Measured properties

## Fe2(PO4)O (β, I41/amd, 32 atoms per cell)
Measured results
unit cell volume: 354.7 Å³

## VO2 (rutile, P42/mnm, 6 atoms per cell, high-temperature form)
Measured results
unit cell volume: 59.36 Å³

## NaAg2 (Fd-3m, Z = 8, diffraction)
Measured results
unit cell volume: 497.4 Å³

## KNpCuS3 (Cmcm, Z = 4, 296 K, diffraction)
Measured results
unit cell volume: 562 Å³

## KSi2BO6 (P212121, Z = 4, diffraction)
Measured results
unit cell volume: 489.1 Å³

## HgTe (zincblende, F-43m, 8 atoms per cell, 298 K)
Measured results
unit cell volume: 265.8 Å³

## B2O3 (P3121, Z = 3)
Measured results
unit cell volume: 135.8 Å³

## K3Fe2F7 (Sr3Ti2O7 type, I4/mmm, Z = 2)
Measured results
unit cell volume: 360.8 Å³

## Zn4B6O13 (I-43m, Z = 2, 220 K, diffraction)
Measured results
unit cell volume: 417.5 Å³

## NaMo2P3O12 (R-3c, hexagonal axes, 108 atoms per cell, diffraction)
Measured results
unit cell volume: 1419 Å³

## Sr3NiPtO6 (K4CdCl6-derived rhombohedral, R-3c, hexagonal axes, Z = 6, ceramic, hexagonal setting, x-ray diffraction)
Measured results
unit cell volume: 887.2 Å³

## HoCrO4 (I41/a, 24 atoms per cell, X-ray powder diffraction)
Measured results
unit cell volume: 281.9 Å³

## LaTe (Fm-3m, Z = 4, diffraction)
Measured results
unit cell volume: 264.9 Å³

## AgTlI2 (tetragonal, I4/mcm, Z = 4, powder)
Measured results
unit cell volume: 532.8 Å³

## SmInAu2 (Heusler type, Fm-3m, 16 atoms per cell, 298 K, cubic cell doubled relative to CsCl cell)
Measured results
unit cell volume: 339 Å³

## Na3DyCl6 (P21/c, Z = 2, 293 K, diffraction)
Measured results
unit cell volume: 509.5 Å³

## LaMo6Se8 (rhombohedral, R-3, 45 atoms per cell, hexagonal axes)
Measured results
unit cell volume: 941.9 Å³

## BaHg (CsCl type, Pm-3m, Z = 1)
Measured results
unit cell volume: 70.19 Å³

## NaNiH3 (Pm-3m, Z = 1, 295 K, synchrotron powder XRD)
Measured results
unit cell volume: 40.44 Å³

## Zn3N2 (Ia-3, Z = 16)
Measured results
unit cell volume: 934.5 Å³

## MgSiO3 (Pnma, Z = 4, diffraction)
Measured results
unit cell volume: 162.3 Å³

## Sr2Cu3Cl2O4 (I4/mmm, 22 atoms per cell, diffraction)
Measured results
unit cell volume: 375.6 Å³

## H5ClO2 (P21/c, Z = 4, diffraction)
Measured results
unit cell volume: 316.8 Å³

## CePd3S4 (NaPt3O4 type, Pm-3n, Z = 2, powder diffraction)
Measured results
unit cell volume: 302.5 Å³